Calculated properties

As measured, C18H14N2O2S2 (P21/c) has a = 3.983, b = 10.6, c = 18.559 Å (single crystal, 296.2 K, single-crystal X-ray diffraction, on the paper's own axes).
Q: What does r2SCAN+D3(BJ) give for monoclinic C$_{18}$H$_{14}$N$_2$O$_2$S$_2$ [P2$_1$/c, no. 14] (remark: doubtful: two programs disagree under rVV10)?
A: The lattice parameter along the a axis is 3.863 Å.

Task: estimate the r2SCAN meta-GGA result for CsRbHfWB2O9 [C2].
Answer: mean atomic volume 18.3 A^3/atom

Q: What does HSE06 hybrid DFT give for a (100)-oriented surface of tetragonal SrPd$_2$Au$_4$ [I4/mmm, no. 139] (3.5 Å thick)?
A: The calculated bandgap is 0.00 eV.

Task: estimate the r2SCAN+rVV10 result for monoclinic LiCa$_2$CeTe$_4$ [P2/m, no. 10].
Answer: formation energy relative to the convex hull 28 meV/atom, E$_{coh}$ 4.25 eV per atom, crystallographic density D$_x$ 4.84 g/cm³ and ΔE$_f$ with SOC -1.673 eV per atom

Task: estimate the r2SCAN meta-GGA result for VMnRuGe [F-43m].
Answer: interband part of Im ε(ω) at a photon energy of 3 eV 36 and interband part of Im ε(ω) at a photon energy of 5 eV 11

Task: estimate the r2SCAN+rVV10 with HSE06 band edges result for 1L-WSi$_2$N$_4$/Sn(100) (remark: this method failed a lab check: a barrier's change between two contacts, against spectra).
Answer: n-type SBH 1.11 eV and p-type SBH 1.59 eV

Q: What does r2SCAN+rVV10 give for Rb3AcSc2Te6 [C2/m]?
A: The electric field gradient V$_{zz}$ at Sc is 0.111 ×10²¹ V/m², the Sc-site field-gradient asymmetry parameter is 0.12, the size of the Sc NMR quadrupolar coupling C$_Q$ is 0.592 MHz, the highest Sc NQR frequency is 0.127 MHz, the electric field gradient V$_{zz}$ at Ac is 8.48 ×10²¹ V/m² and the Ac-site field-gradient asymmetry parameter is 0.13.

Q: What does r2SCAN+rVV10 give for La3SnO [Cmmm]?
A: The elastic stiffness constant C$_{11}$ is 127 GPa, the elastic stiffness constant C$_{12}$ is 38.1 GPa, the elastic stiffness constant C$_{13}$ is 38.7 GPa, the elastic stiffness constant C$_{22}$ is 99.7 GPa, the elastic stiffness constant C$_{23}$ is 35.6 GPa and the elastic stiffness constant C$_{33}$ is 144 GPa.

Q: What does r2SCAN+rVV10 give for Rb2NaNbTe4 [#121]?
A: The effective mass of electrons in the (001) plane is 0.82 m0 and the electron m* (∥ c) is 0.93 m0.

Task: estimate the r2SCAN meta-GGA result for orthorhombic K$_2$Cu$_5$Te$_5$ [Cmcm, no. 63].
Answer: modulus of elasticity in shear 12.4 GPa and Young's modulus E 32 GPa

Q: What does r2SCAN+U give for a randomly substituted solid solution of Zn$_x$Mg$_{1-x}$V$_2$O$_4$ (x = 0.75) [I4$_1$/a, no. 88]?
A: The site-averaged size of the atomic-sphere spin moment on vanadium is 1.50 μ_B.

Q: What does r2SCAN meta-GGA give for monoclinic Ca$_2$Pt$_2$Zn [C2/c, no. 15]?
A: The interband part of Im ε(ω) at a photon energy of 3 eV is 10 and the interband part of Im ε(ω) at a photon energy of 5 eV is 6.1.

Q: What does r2SCAN+rVV10 give for rhombohedral NaAg$_2$InCl$_6$ [R3, no. 146]?
A: The effective mass of electrons in the (001) plane is 0.42 m0 and the electron m* (∥ c) is 0.45 m0.

Q: What does r2SCAN meta-GGA give for SrHfNi10 [#47]?
A: The J$_s$ is 0.29 T and the P(E$_F$) is -56 %.

Task: estimate the r2SCAN+rVV10 result for monoclinic CrGeS$_3$ [P2$_1$/m, no. 11].
Answer: m$_h$* (22° from a) 0.92 m0, hole effective mass along b 1.7 m0 and hole eff. mass (12° from [101]) 3.4 m0

Task: estimate the r2SCAN meta-GGA result for tetragonal TiWCo$_2$Ge$_2$ [I-42d, no. 122].
Answer: modulus of elasticity in shear 108 GPa and Young's modulus E 275 GPa

Q: What does HSE06 hybrid DFT give for MgZnSi2P4 [I-4]?
A: The calculated direct band gap is 2.01 eV.

Q: What does rVV10 give for tetragonal Zr$_3$ScCd$_4$ [I4mm, no. 107]?
A: The enthalpy of formation is -0.14 eV per atom.

Q: What does r2SCAN meta-GGA give for monoclinic K$_3$Ba$_2$PaO$_6$ [C2/m, no. 12]?
A: The average electron effective mass is 6.90 m0.

Task: estimate the HSE06 + spin-orbit coupling result for conduction-band electrons in monoclinic La$_2$Si$_2$O$_7$ [P2$_1$/c, no. 14].
Answer: thermopower at 300 K for a doping level of 1e+18 cm⁻³ -411 uV/K, thermopower at 300 K for a doping level of 1e+19 cm⁻³ -219 uV/K and thermopower at 300 K for a doping level of 1e+20 cm⁻³ -88 uV/K

Q: What does r2SCAN+rVV10 give for Sb2OS2 [P4/nmm]?
A: The electric field gradient V$_{zz}$ at O is -1.30 ×10²¹ V/m², the O-site field-gradient asymmetry parameter is 0.00, the size of the O NMR quadrupolar coupling C$_Q$ is 0.804 MHz and the highest O NQR frequency is 0.241 MHz.

Task: estimate the r2SCAN meta-GGA result for rhombohedral Sc$_4$MgPd$_2$Zn [R-3m, no. 166].
Answer: unscreened Drude plasma energy 3.54 eV, lowest unscreened intraband plasma energy over electric-field directions 3.45 eV, lowest-energy plasmon 12.50 eV, quasi-static Q$_{LSPR}$ (−ε$_1$/ε$_2$) at 633 nm 0.20, fraction of incident sunlight absorbed by an opaque specimen 44 % and luminous transmittance of a 10 nm thick film 48 %

Q: What does r2SCAN meta-GGA give for triclinic Ca$_4$MgAl$_2$Si$_3$O$_{14}$ [P1, no. 1]?
A: The average electron effective mass is 0.49 m0.

Q: What does HSE06+BSE give for CaTiP2O8 [#12]?
A: The E$_b$^exc of the direct-exciton ground state is 1.167 eV, the optical gap (lowest bright exciton) is 3.288 eV, the reflectivity at 589 nm is 9.929 % and the refractive index at a wavelength of 589 nm is 1.920.